Simulation summary

WNi2Al (space group P63/mmc) was studied in PBEsol+DMFT, where its electronic heat capacity coefficient equals 7.020 mJ/(mol K²).

Within r2SCAN, Cr2FeIr8 (space group C2/m, monoclinic) is found to have an E_hull of 64 meV atom⁻¹, a cohesive energy Ec of 6.40 eV atom⁻¹, a N(EF) of 0.76 per eV per atom, a bare Sommerfeld coefficient of 19.8 mJ/(mol K²), a volumetric mass density of 18.59 g/cc and a ΔEf with SOC of -0.161 eV atom⁻¹.

Within r2SCAN+U, CaMo2O4 (space group Pmmn, orthorhombic) is found to have an isochoric heat capacity CV at T = 50 K of 16.8 J/(mol K), an isochoric heat capacity CV at T = 100 K of 51.1 J/(mol K), an isochoric heat capacity CV at T = 200 K of 107.8 J/(mol K), an isochoric heat capacity CV at T = 298 K of 136.5 J/(mol K), an isochoric heat capacity CV at T = 600 K of 163.8 J/(mol K) and an isochoric heat capacity CV at T = 1000 K of 170.8 J/(mol K).

Within PBEsol+DMFT, Mn3Pt (space group P63/mmc) is found to have an electronic heat capacity coefficient of 6.632 mJ/(mol K²).

RuIr3 (space group P63/mmc, hexagonal) was studied in r2SCAN, harmonic, at constant volume, where its harmonic heat capacity CV at 298 K (r2SCAN) equals 94.8 J/(mol K).

indium(III) selenide (In2Se3) (space group Cc, monoclinic) was studied in r2SCAN+rVV10, where its vibrational entropy at 50 K equals 38.5 J/(mol K), its vibrational entropy at 100 K equals 88.5 J/(mol K), its vibrational entropy at 200 K equals 160.0 J/(mol K), its vibrational entropy at 298 K equals 206.5 J/(mol K), its vibrational entropy at 600 K equals 292.0 J/(mol K) and its vibrational entropy at 1000 K equals 355.0 J/(mol K). Experimentally, In2Se3 (phase not stated) has a standard entropy of 201.3 J/(mol K) (298.15 K).

Hf2InB (space group R-3m, rhombohedral) was studied in r2SCAN, where its E_hull equals 63 meV atom⁻¹, its cohesive energy Ec equals 5.84 eV atom⁻¹, its N(EF) equals 0.43 per eV per atom, its bare Sommerfeld coefficient equals 4.04 mJ/(mol K²), its volumetric mass density equals 10.61 g/cc and its ΔEf with SOC equals -0.512 eV atom⁻¹.

Within r2SCAN, PtAuGa2 (space group Pmc21, orthorhombic) is found to have an E_hull of 0.0 meV atom⁻¹, a cohesive energy Ec of 4.18 eV atom⁻¹, a N(EF) of 0.29 per eV per atom, a bare Sommerfeld coefficient of 2.72 mJ/(mol K²), a volumetric mass density of 13.19 g/cc and a ΔEf with SOC of -0.474 eV atom⁻¹.

Within r2SCAN+rVV10, Y6Sb3As2Se (space group C2/m, monoclinic) is found to have an E_hull of 24 meV atom⁻¹, a cohesive energy Ec of 5.27 eV atom⁻¹, a N(EF) of 0.18 per eV per atom, a bare Sommerfeld coefficient of 5.0 mJ/(mol K²), a volumetric mass density of 5.82 g/cc and a ΔEf with SOC of -1.666 eV atom⁻¹.

Within r2SCAN, Ti6InSb2 (space group P-62m, hexagonal) is found to have an E_hull of 95 meV atom⁻¹, a cohesive energy Ec of 4.30 eV atom⁻¹, a N(EF) of 0.48 per eV per atom, a bare Sommerfeld coefficient of 10.26 mJ/(mol K²), a volumetric mass density of 6.28 g/cc and a ΔEf with SOC of -0.349 eV atom⁻¹.

Sc2TiRe2GeB2 (space group I4cm, tetragonal) (element: Ge) was studied in a learned potential, harmonic, on a structure that the potential relaxed and DFT didn't, where its edge ratio ν_high/ν_low of the lowest-lying vibrational band gap predicted by an ML potential (1 for a gapless spectrum) equals 1.13, its ZPE (MLIP) equals 52.8 meV atom⁻¹, its vibrational entropy at 298 K from a machine-learning potential equals 188.0 J/(mol K), its MLIP-predicted mean germanium phonon frequency equals 212 cm⁻¹ and its √⟨u²⟩ per Cartesian direction for Ge at T = 298 K (machine-learned force field) equals 0.060 Å.

Mg5Cu (space group C2/m, monoclinic) was studied in r2SCAN, where its E_hull equals 52 meV atom⁻¹, its cohesive energy Ec equals 2.07 eV atom⁻¹, its N(EF) equals 0.34 per eV per atom, its bare Sommerfeld coefficient equals 4.74 mJ/(mol K²) and its volumetric mass density equals 2.56 g/cc.

ZrNi3Si2 (space group C2/m, monoclinic) was studied in r2SCAN, where its E_hull equals 0.0 meV atom⁻¹, its cohesive energy Ec equals 5.60 eV atom⁻¹, its N(EF) equals 0.51 per eV per atom, its bare Sommerfeld coefficient equals 7.26 mJ/(mol K²) and its volumetric mass density equals 6.89 g/cc.

Within r2SCAN+DMFT at 600 K with a fixed double counting, paramagnetic, Zr2Ir (space group I4/mcm, tetragonal) is found to have an energy gap from paramagnetic DMFT of 0.0 eV, a m*/m_band (DMFT) of 1.00, a Sommerfeld coefficient γ per formula unit from DMFT of 7.5 mJ/(mol K²), a maximum root-mean-square z component of the instantaneous local moment in DMFT of 1.31 μ_B and a maximum persistent local magnetic moment along one axis in the paramagnetic state (DMFT) of 0.00 μ_B. As measured, it has a band gap of 0 eV (a metal, no gap) and a Sommerfeld coefficient of 17.4 mJ/(mol K²) (by heat capacity, on a polycrystal).

Ti2Cu4GaAl (space group P4/mmm, tetragonal) was studied in r2SCAN, where its E_hull equals 9 meV atom⁻¹, its cohesive energy Ec equals 4.22 eV atom⁻¹, its N(EF) equals 0.39 per eV per atom, its bare Sommerfeld coefficient equals 7.44 mJ/(mol K²) and its volumetric mass density equals 6.96 g/cc.

Within r2SCAN, Ca6Zn5Ge (space group Cmmm, orthorhombic) is found to have an E_hull of 68 meV atom⁻¹, a cohesive energy Ec of 2.30 eV atom⁻¹, a N(EF) of 0.46 per eV per atom, a bare Sommerfeld coefficient of 13.1 mJ/(mol K²) and a volumetric mass density of 3.66 g/cc.

Within PBEsol+DMFT, La2Ni4InSi3 (space group P-4m2, tetragonal) (-3% [100] uniaxial strain) is found to have an electronic heat capacity coefficient of 17.72 mJ/(mol K²).

Within r2SCAN+rVV10, Y3MgIn3Te8 (space group R-3m, rhombohedral) is found to have an E_hull of 114 meV atom⁻¹, a cohesive energy Ec of 3.87 eV atom⁻¹, a N(EF) of 0.45 per eV per atom, a bare Sommerfeld coefficient of 15.8 mJ/(mol K²), a volumetric mass density of 5.66 g/cc and a ΔEf with SOC of -1.005 eV atom⁻¹.

Within r2SCAN, Ba4Ir6O19 (space group I23) is found to have an isochoric heat capacity CV at T = 50 K of 113 J/(mol K), an isochoric heat capacity CV at T = 100 K of 246 J/(mol K), an isochoric heat capacity CV at T = 200 K of 447 J/(mol K), an isochoric heat capacity CV at T = 298 K of 557 J/(mol K), an isochoric heat capacity CV at T = 600 K of 673 J/(mol K) and an isochoric heat capacity CV at T = 1000 K of 705 J/(mol K).

Within PET-MAD, harmonic, on a structure that the potential relaxed and DFT didn't, SrZnS2 (space group Pnma) is found to have an edge ratio ν_high/ν_low of the lowest-lying vibrational band gap predicted by an ML potential (1 for a gapless spectrum) of 1.03, a ZPE (MLIP) of 32.2 meV atom⁻¹ and a vibrational entropy at 298 K from a machine-learning potential of 134.4 J/(mol K).

Within r2SCAN+rVV10, Ba2AuAs (space group Fm-3m, cubic) is found to have an isochoric heat capacity CV at T = 50 K of 67.2 J/(mol K), an isochoric heat capacity CV at T = 100 K of 89.2 J/(mol K), an isochoric heat capacity CV at T = 200 K of 96.8 J/(mol K), an isochoric heat capacity CV at T = 298 K of 98.4 J/(mol K), an isochoric heat capacity CV at T = 600 K of 99.6 J/(mol K) and an isochoric heat capacity CV at T = 1000 K of 99.6 J/(mol K).

Within r2SCAN, Zn2GaCr3Se8 (space group R-3m, rhombohedral) is found to have an isochoric heat capacity CV at T = 50 K of 92 J/(mol K), an isochoric heat capacity CV at T = 100 K of 217 J/(mol K), an isochoric heat capacity CV at T = 200 K of 304 J/(mol K), an isochoric heat capacity CV at T = 298 K of 328 J/(mol K), an isochoric heat capacity CV at T = 600 K of 343 J/(mol K) and an isochoric heat capacity CV at T = 1000 K of 347 J/(mol K).

Pd5CuIn2 (space group Pbam) was studied in r2SCAN, where its E_hull equals 4 meV atom⁻¹, its cohesive energy Ec equals 4.12 eV atom⁻¹, its N(EF) equals 0.29 per eV per atom, its bare Sommerfeld coefficient equals 5.52 mJ/(mol K²) and its volumetric mass density equals 10.96 g/cc.

Ba2CoNaN (space group P4/mmm, tetragonal) was studied in PBEsol+DMFT, where its electronic heat capacity coefficient equals 14.450 mJ/(mol K²).

Within PET-OMAD-S (machine-learned potential), Ti2TaPb (space group P4/mmm) is found to have a minimum optical phonon frequency ω_min at the Γ point (imaginary modes negative) of 95.54 cm⁻¹, an αV/3 (300 K) of 11.32 ppm/K, an average Grüneisen parameter at 300 K of 1.748, an isobaric heat capacity at 300 K of 96.72 J/(mol K) and a S(298.15 K) of 144.84 J/(mol K).

cristobalite-like boron phosphate (BPO4) (under an applied pressure of 4 GPa) was studied in PBEsol, where its minimum optical phonon frequency ω_min at the Γ point (imaginary modes negative) equals 247.4 cm⁻¹, its αV/3 (300 K) equals 6.347 ppm/K, its average Grüneisen parameter at 300 K equals 0.572, its isobaric heat capacity at 300 K equals 78.06 J/(mol K) and its S(298.15 K) equals 61.56 J/(mol K). In the lab, BPO4 (I-4) at ambient pressure shows a linear thermal expansion coefficient of 9 10⁻⁶/K (298 to 1273 K).

BaRu2SiP (space group I4mm, tetragonal) was studied in PBEsol+DMFT, where its electronic heat capacity coefficient equals 4.670 mJ/(mol K²).

Within a learned potential, harmonic, on a structure that the potential relaxed and DFT didn't, Zr2Te (space group Pnma, orthorhombic) (element: Te) is found to have an edge ratio ν_high/ν_low of the lowest-lying vibrational band gap predicted by an ML potential (1 for a gapless spectrum) of 1, a ZPE (MLIP) of 28.1 meV atom⁻¹, a vibrational entropy at 298 K from a machine-learning potential of 105.3 J/(mol K), a MLIP-predicted mean tellurium phonon frequency of 145 cm⁻¹ and a √⟨u²⟩ per Cartesian direction for Te at T = 298 K (machine-learned force field) of 0.071 Å.

Within r2SCAN, Y2Sc3S7 (space group C2/m) is found to have an E_hull of 0.0 meV atom⁻¹, a cohesive energy Ec of 5.72 eV atom⁻¹, a N(EF) of 0.12 per eV per atom, a bare Sommerfeld coefficient of 3.5 mJ/(mol K²) and a volumetric mass density of 3.64 g/cc.

Zn–Al–O glass (34.2 at.% Zn, 12.6 at.% Al and 53.2 at.% O) was studied in r2SCAN+rVV10 (remark: a learned potential made the glass), where its vibrational entropy at 300 K equals 2.51 k_B per atom and its zero-point energy equals 67.8 meV atom⁻¹.

Hf2Nb2In (space group I4/mmm, tetragonal) was studied in PBEsol+DMFT, where its electronic heat capacity coefficient equals 9.650 mJ/(mol K²).

hafnium (Hf) (space group P63/mmc, hexagonal) was studied in r2SCAN, where its vibrational entropy at 50 K equals 7.4 J/(mol K), its vibrational entropy at 100 K equals 19.8 J/(mol K), its vibrational entropy at 200 K equals 35.6 J/(mol K), its vibrational entropy at 298 K equals 45.3 J/(mol K), its vibrational entropy at 600 K equals 62.5 J/(mol K) and its vibrational entropy at 1000 K equals 75.3 J/(mol K). In experiments on Hf (α hexagonal), the standard entropy is 43.6 J/(mol K).